Q: What does r2SCAN give for PtZrMg (Pnma, no. 62)?
A: The quadrupole coupling size (Zr) is 9.64 MHz and the highest NQR line (Zr) is 2.85 MHz.

In the lab, unstrained Fe0.5Ni0.5 (alloy, Fm-3m) shows an ordered moment of 2.6 μB (for Fe, neutron diffraction and magnetometry).
Q: What does LDA give for tetrataenite (NiFe) (+2.4% strain applied along the [001] axis)?
A: The density of states within about 0.2 eV of the Fermi level is 0.701 states/eV per atom, the mean Fermi velocity is 4.152 10⁵ m/s, the spin polarisation near the Fermi level is -20.13 % and the largest spin moment on one atom is 2.407 μB.

Measurements on Tc (P63/mmc) find a work function of 4.58 eV (polycrystal).
Q: What does r2SCAN give for the (10-11) surface of hcp Tc (P63/mmc) (ending in Tc over Tc)?
A: The work function is 4.71 eV.

Task: estimate the DD-RSH-CAM result for Na at the Ca position in calcium difluoride (Fm-3m, no. 225) (remark: further charges may be stable).
Answer: zero phonon line (electron capture at charge 0) 9.49 eV, relaxation energy (electron capture at charge 0) 3.87 eV, mean phonon energy (electron capture at charge 0) 60 meV, lower bound on the Huang Rhys factor (electron capture at charge 0) 64.5, classical barrier to nonradiative capture (electron capture at charge 0) 2.04 eV and emission peak if radiative (electron capture at charge 0) 5.62 eV

Q: What does r2SCAN+U give for MnBi2CeO6 (R3, no. 146)?
A: The net moment is 0.50 μB per atom.

Task: estimate the r2SCAN result for SnAgF6 (P-1, no. 2).
Answer: isochoric specific heat at 298 K 0.497 J/(g K)

Q: What does r2SCAN+rVV10 give for WC(10-11) (P-6m2) covered by Si3N4(10-10) (P31c) (remark: this method missed its lab check)?
A: The static permittivity of the film along the normal is 7.85.

Q: What does PBEsol+DMFT give for AgNi4 (Immm, no. 71)?
A: The largest lasting moment of a d shell in the paramagnet is 0.387 μB, the largest instantaneous moment of a d shell is 1.037 μB and the mass enhancement of the quasiparticles is 2.545.

Q: What does r2SCAN+U+rVV10 give for Cs2Mn2Cl7 (Cmmm)?
A: The mean Bader basin volume (Cs) is 40.5 Å³, the mean Bader basin volume (Mn) is 12.0 Å³ and the mean Bader basin volume (Cl) is 32.0 Å³.

Q: What does r2SCAN+rVV10 give for the Os(0001)–cubic perovskite-structured SrMoO3(110) interface?
A: The work of separation is 2.10 J/m², the work of adhesion (at most twice the metal's surface energy) is 2.10 J/m², the contact angle is 115 degrees and the spacing is 1.81 Å.

Q: What does r2SCAN give for Sr3InGaSn2 (Imm2)?
A: The interband ε2 (3 eV) is 12 and the interband ε2 (5 eV) is 5.3.

Task: estimate the r2SCAN result for Zn10ScCa (Pmmm, no. 47).
Answer: mean Bader charge (Ca) 1.36 e, mean Bader charge (Sc) 1.53 e and mean Bader charge (Zn) -0.29 e

Task: estimate the r2SCAN result for In5PtCa (P4/mmm, no. 123).
Answer: mean Bader charge (Ca) 1.29 e, mean Bader charge (Pt) -1.34 e and mean Bader charge (In) 0.01 e

When HgTe (zinc blende, F-43m) is measured, the highest zone-centre phonon is 116 cm⁻¹ (film, 1.5 K, resonant Raman scattering).
Q: What does Stillinger-Weber (force field) give for HgTe (F-43m) (+2% uniaxial strain along [111], other dimensions held) (remark: without LO-TO splitting)?
A: The top optical phonon is 168 cm⁻¹.

Q: What does PBEsol give for Pt2Co8WMo (P-4m2, no. 115) ((1,1) superlattice)?
A: The density of states within about 0.4 eV of the Fermi level is 1.456 states/eV per atom, the spin polarisation near the Fermi level is -44.18 % and the largest spin moment on one atom is 0.772 μB.

Task: estimate the r2SCAN result for AlGa3La2 (Fmmm, no. 69).
Answer: field gradient Vzz (Al) 0.29 ×10²¹ V/m², field gradient's asymmetry (Al) 0.37, quadrupole coupling size (Al) 1.02 MHz and highest NQR line (Al) 0.297 MHz

Task: estimate the r2SCAN+rVV10 result for InZnAgTe3 (C222_1, no. 20).
Answer: net moment 0.00 μB per atom

Q: What does r2SCAN give for Rh4Hf3Si4 (Immm, no. 71)?
A: The permittivity at 633 nm (ε1) is 6.0 and the permittivity at 633 nm (ε2) is 22.

Task: estimate the HSE06 + SOC result for beta-germanium(II) telluride.
Answer: mean electron mass 0.09 electron masses

Q: What does r2SCAN give for K5SbO5 (C2, no. 5)?
A: The energy above hull is 57 meV/atom, the cohesive energy is 3.48 eV/atom, the density is 3.15 g/cm³ and the formation energy with spin-orbit coupling is -1.569 eV/atom.

Task: estimate the PBEsol+DMFT at 600 K with a fixed double counting result for tulameenite (CuPt2Fe) (double counting: fixed, kelvin: 600).
Answer: magnetic ions' share of the states at the poorer edge of the gap by DMFT, taken as 0 if there is no gap or a wide band sets it 0.00 %

Q: What does r2SCAN give for Na4Ga3Ge3O12BH4 (P-43n, no. 218)?
A: The field gradient's asymmetry (O) is 0.56, the quadrupole coupling size (O) is 6.17 MHz and the highest NQR line (O) is 1.75 MHz.

Task: estimate the HSE06 + SOC result for holes in CaAlO4B (Ccc2, no. 37) (remark: The holes are so heavy that they may hop rather than move in bands, which the calculation assumes).
Answer: Seebeck coefficient at 600 K (doping 1e+18 per cm³) 831 μV/K, Seebeck coefficient at 600 K (doping 1e+19 per cm³) 632 μV/K, Seebeck coefficient at 600 K (doping 1e+20 per cm³) 434 μV/K and Seebeck coefficient at 600 K (doping 1e+21 per cm³) 240 μV/K

Q: What does WC give for the (110) MnCs2Cl6 surface (Fm-3m, no. 225) (film 3.6 angstroms in thickness)?
A: The calculated band gap is 1.57 eV.